MS-B86bl run on Zn2Fe3Ge (R-3m, rhombohedral), spins parallel finished: density of states within about 0.2 eV of the Fermi level = 0.652 states/eV per atom, spin polarisation near the Fermi level = -52.30 %, largest spin moment on one atom = 2.125 μB
PET-OMat-S (machine-learned potential) run on In6NP4As (P3m1), at 2 GPa finished: lowest optical phonon at the zone centre (negative if imaginary) = 28.88 cm⁻¹
r²SCAN+rVV10 run on C14H14O2Se (P-1) finished: electron mass (at 8° from b) = 1.1 m_e, electron mass (at 19° from [101]) = 8.1 m_e, electron mass (at 28° from [10−1]) = 14 m_e
r2SCAN meta-GGA run on CaRhAl (Pbcm, orthorhombic) finished: unscreened plasma energy of free electrons = 3.30 eV, least unscreened plasma energy over polarisations = 2.12 eV, lowest plasmon = 12.08 eV, plasmonic quality −ε1/ε2 at 633 nm = 0.26, sunlight absorbed by an opaque piece = 43 %, daylight through a 10 nm film = 32 %
r²SCAN+rVV10 run on film of rhombohedral Sb2TeSe2(0001) on tetragonal SrMoO4(101) finished: work of separation = 0.32 J/m², shortest distance across = 3.07 Å
r²SCAN+D3(BJ)-ATM+SOC run on Ti4CuGaN2 (P-6m2) finished: formation energy = -1.19 eV per atom
r²SCAN+U run on ZnV2O4 (I4_1/a, tetragonal) finished: volume = 10.6 Å³ per atom [lab value: ZnV2O4 (Fd-3m): volume = 10.62 Å³/atom (diffraction)]
r2SCAN meta-GGA run on InSnO2 (R-3m, rhombohedral) (remark: with most of the surface rearranged) finished: elongation of the equilibrium shape = 1.01, flatness of the equilibrium shape = 1, share of the equilibrium shape on its main form of face = 87 %, mean surface energy of the equilibrium shape = 0.508 J/m², formation energy of a 5 nm particle = -1.330 eV per atom, sphericity of the equilibrium shape = 0.85
r²SCAN+rVV10 run on La3Pd2Cu3 (Cmcm, orthorhombic) finished: volume = 22.2 Å³ per atom
DFT-LDA run on Cd3GeI8 (R-3m, rhombohedral) finished: volume = 34.3 Å³ per atom
HSE06+D3 run on C4H4Cl2HgN2O (P2_1/c, monoclinic), at 4.5 GPa finished: computed smallest direct gap = 4.171 eV, hole mass (harmonic mean over directions) = 4.742 m_e
r2SCAN meta-GGA run on tellurohauchecornite (BiNi9TeS8) finished: states at the Fermi level = 0.48 per eV per atom
r²SCAN+rVV10 run on NaTlAg2Cl6 (R3) finished: distance to the next valence band = 0.00 eV
r2SCAN meta-GGA run on Tl2GaCrO6 (C2/m, monoclinic) finished: sizes of spin moments (with spin-orbit coupling, Cr) = 2.37 μB
HSE06 with spin–orbit coupling run on junction between HgMgS (Hg content 12.5%) and GeSn (Sn content 3.125%) (substrate: Ge(110)) finished: hole barrier from the first layer into the second = -2.712 eV, computed first layer's gap = 3.422 eV, computed second layer's gap = 0.579 eV
r2SCAN meta-GGA run on W2NiIr9 (P4/mmm, tetragonal) finished: electrons per atom (filled shells, W 5d) = 4.8, band centre from the Fermi level (filled shells, W 5d) = -4.09 eV, electrons per atom (filled shells, Ni 3d) = 8.7, band centre from the Fermi level (filled shells, Ni 3d) = -2.04 eV, electrons per atom (filled shells, Ir 5d) = 7.9, band centre from the Fermi level (filled shells, Ir 5d) = -3.80 eV
r2SCAN meta-GGA run on FeRh4ZnAl2 (P4/mmm) finished: volume = 13.2 Å³ per atom
r2SCAN meta-GGA run on Rh8Sn (I4/mmm) finished: states at the Fermi level per eV per atom of its element (Rh 4d) = 1.38, states at the Fermi level per eV per atom of its element (Sn 5s) = 0.034, states at the Fermi level per eV per atom of its element (Sn 5p) = 0.093
HSE06 hybrid DFT run on Sr3W2O9 (R-3c, rhombohedral) finished: net magnetic moment = 0.00 μB per atom
HSE06 hybrid DFT run on Ag2SiO3 (P212121), Sr on Ag's site, site 4a at 0.1 0.13 0.62 (remark: further charges may be stable) finished: transition level above valence band (+1/0) = 1.93 eV, transition level below conduction band (+1/0) = 0.09 eV
WC run on wurtzite LiBr finished: computed band gap = 4.83 eV [lab value: LiBr (Fm-3m): band gap = 7.6 eV]
r²SCAN+U run on MnGaMoO6 (P4_2nm, tetragonal), at 300 K finished: frequency below which heat is carried (50%) = 92 cm-1, frequency below which heat is carried (90%) = 220 cm-1
MACE-MPA-0 (machine-learned potential) run on YCu2Al3 (P6/mmm, hexagonal), +4.5% shear strain between [0001] and [11-20] finished: energy relative to the unstrained cell = 7.943 meV/atom, shear stress = 3.347 GPa
HSE06 hybrid DFT run on C (Fd-3m), interstitial C (remark: another spin is within 0.1 eV) finished: net spin moment (charge 0) = 0 μB